Calculated properties

VFeNi₂ [P4/mmm], +1% biaxial strain parallel to (001) by PBEsol (remark: doubtful) → lattice parameter along the a axis 3.487 Å, c lattice constant 3.617 Å, mass per unit volume 8.463 g/cm³, mean nearest-neighbor separation 2.466 Å, smallest first-neighbour distance of vanadium 2.466 Å, longest V bond length in the first coordination shell 2.512 Å
monoclinic HfO2 [P21/c], Ba on Hf's site next to In on Hf's site by HSE06 (remark: the host may rearrange around Ba_Hf–In_Hf(0); the host may rearrange around Ba_Hf–In_Hf(-1)) → (0/-) CTL above the VBM 0.83 eV, (0/-) CTL below the CBM 4.86 eV
TaNbN₂ [Pm] by r²SCAN → formation energy from the elements -1.3 eV atom⁻¹
Ca₂LaPtO₆ [P2₁/c] by HSE06 → magnitude of the largest Pt magnetic moment within atomic spheres 0.40 Bohr magnetons, magnitude of the largest O magnetic moment within atomic spheres 0.11 Bohr magnetons
TiIrPtZn [I4̄m2] by r²SCAN → superconducting Tc (mu* = 0.10) 0.00 K, superconducting Tc (mu* = 0.16) 0.00 K
Hg₃SSe₂ [P3m1] by PBEsol → softest optical mode frequency at q = 0 (negative if unstable) 16.37 1/cm
ZrZn2Ge2 [Cmcm] by r²SCAN → CIE 1976 lightness 82, a* value -1, CIELAB yellow-blue coordinate b* 1, CIELAB chroma C* 2
a-Hf₀.₈₉Ta₀.₁₁O₂.₀₅₅ by r2SCAN+rVV10 (remark: a learned potential made the glass) → vibrational specific heat (harmonic, T = 500 K) 0.321 kJ/(kg K), vibrational specific heat (harmonic, T = 600 K) 0.332 kJ/(kg K)
MgZn₃O₄ [Cm], V_O, Wyck. 2a, frac. coords. 0.31 0 0.3 by DD-RSH-CAM (remark: further charges may be stable) → (2+/0) CTL above the VBM 3.07 eV, (2+/0) CTL below the CBM 1.66 eV
MgCdSn₂As₄ [I4̄], Mg_Sn, 2b position, fractional coordinates 0, 0, 0.5, optimal growth conditions for forming the defect by r2SCAN+rVV10 with HSE06 band edges (remark: further charges may be stable) → defect formation energy of the 0 charge state for EF at the valence band edge 2.04 eV, defect formation energy of the -1 charge state for EF at the valence band edge 2.09 eV, defect formation energy of the -2 charge state for EF at the valence band edge 2.39 eV
SrAgCdF₆ [C2] by r2SCAN shifted to the HSE06 gap → refractive index extrapolated to infinite wavelength 1.53, optical permittivity ε_opt 2.34, optical constant n at 589 nm 1.55, optical anisotropy Δn in the long-wavelength limit 0.115, optical anisotropy Δn (589 nm) 0.135, Abbe number Vd 28
MgZnO2 [Pna21] by r²SCAN (remark: signs depend on the cell's orientation) → EO coefficient r33 -3.27 pm/V, EO coefficient r23 1.34 pm/V, EO coefficient r13 1.22 pm/V, EO coefficient r42 1.06 pm/V, EO coefficient r51 1.05 pm/V
MgYAuCu, (110)-oriented film, ~7 Å thick, outermost Au replaced by Li by PBEsol (remark: doubtful) → average DOS within approximately ±0.2 eV of the Fermi level 0.717 states/eV per atom
orthorhombic K₃SbS₄ by r²SCAN → mh* (Fröhlich model) 1.6 m_0, electron Fröhlich mass 0.92 m_0
P-62m Pd2Si(0001) on I4/mmm WSi2(101) by r2SCAN+rVV10 → work of separation 3.08 J m⁻², shortest distance across the interface 2.28 Å, junction contact potential -0.52 eV
Heusler Pd₂ZrSn, (110) face, Pd₂ZrSn termination above Pd₂ZrSn by r²SCAN → isotropic part of the surface stress tensor (positive for tension) 2.2 N/m
wurtz-kesterite Li₂ZnSnSe₄, mobile electrons by r2SCAN + SOC → S (600 K, doping 1e+18 cm⁻³) -535 uV/K, S (600 K, doping 1e+19 cm⁻³) -346 uV/K, S (600 K, doping 1e+20 cm⁻³) -203 uV/K, S (600 K, doping 1e+21 cm⁻³) -96 uV/K
EuZnPH [P6₃mc] by r²SCAN → Eu atomic magnetic moment μ(Eu) 6.64 Bohr magnetons, P atomic magnetic moment μ(P) -0.03 Bohr magnetons
LaPdMnGe2 [I-4m2], +2% biaxial strain in the (110) plane, other dimensions held by HSE06 → softest optical mode frequency at q = 0 (negative if unstable) 74.63 1/cm
Ruddlesden-Popper Sr₂TiO₄, temp. 300 K by r²SCAN → κph 6.0 W/mK, phonon thermal conductivity of the isotopically pure crystal 6.1 W/mK, polycrystalline lattice thermal conductivity (100 nm grain size) 4.6 W/mK, phonon thermal diffusivity Dph 2.4 mm²/s, volumetric heat capacity at constant volume 2.50 MJ/(m³ K), heat-capacity-weighted anharmonic phonon linewidth as a percentage of frequency 3.6 [expt.: Sr2TiO4 (I4/mmm): thermal conductivity 2.9 W/(m K) (film, 200 nm, along c, 295 K, time-domain thermoreflectance)]
Mn₅CoN₂ [Cmmm], (010) face by r²SCAN → work function Φ 3.7 eV
MnS [P6₃/mmc] by HSE06 (remark: not the ground state) → maximum local spin moment 3.933 Bohr magnetons [expt.: MnS (α, Fm-3m): ordered moment 5 μB (for Mn, 4.2 K)]
KAg₃ZrSe₂S₂ [Cmm2], biaxially strained by +3% in the (001) plane, cell otherwise fixed by PBEsol → hole effective mass mh* harmonically averaged over directions 0.747 m_0, E(ε) − E(0) 10.97 meV/atom, average in-plane stress (tensile positive) 2.166 GPa
K₂NaGaP₂ [Ibam], mobile electrons by HSE06 + SOC → peak relaxation-time-normalized power factor at 300 K 21 ×10¹⁰ W/(m K² s), peak relaxation-time-normalized power factor at 600 K 49 ×10¹⁰ W/(m K² s), peak relaxation-time-normalized power factor at 900 K 68 ×10¹⁰ W/(m K² s)
Zr₈TeSe₂S [Cm], SL with (m, n) = (1, 1) by HSE12s → average DOS within approximately ±0.4 eV of the Fermi level 0.428 states/eV per atom
Cs2NiU3O12 [R-3m] by r2SCAN+U → avg. Bader charge (Cs) 0.91 e, avg. Bader charge (Ni) 1.64 e, avg. Bader charge (U) 3.04 e, avg. Bader charge (O) -1.05 e
Hf₃IrPdIn₃ [P6̄], +2% biaxial strain parallel to (112̄0) by r²SCAN → average DOS within approximately ±0.2 eV of the Fermi level 0.356 states/eV per atom, average in-plane stress (tensile positive) 3.563 GPa
La₃Mg₂Rh₃ [P6₃/mcm] by r²SCAN → bulk resistivity times mean free path along the axis where the product is largest 26.2 ×10⁻¹⁶ Ω m², degree of transport spin polarisation -18 %
TlCl₂ [I4₁/a], positive charge carriers (holes) by r2SCAN + SOC (remark: The holes are so heavy that they may hop rather than move in bands, which the calculation assumes) → S (600 K, doping 1e+18 cm⁻³) 785 uV/K, S (600 K, doping 1e+19 cm⁻³) 586 uV/K, S (600 K, doping 1e+20 cm⁻³) 388 uV/K, S (600 K, doping 1e+21 cm⁻³) 190 uV/K
SnSiO4 [Cmmm] by WC → electron band mass 0.27 m_0
BaLa₂PtO₅ [P4/mbm] by HSE06 → theoretical lowest direct bandgap 3.96 eV, theoretical band gap with SOC 3.51 eV
Ba₄AgGaS₆ [P2₁/c] by r2SCAN+rVV10 → theoretical lowest direct bandgap 2.25 eV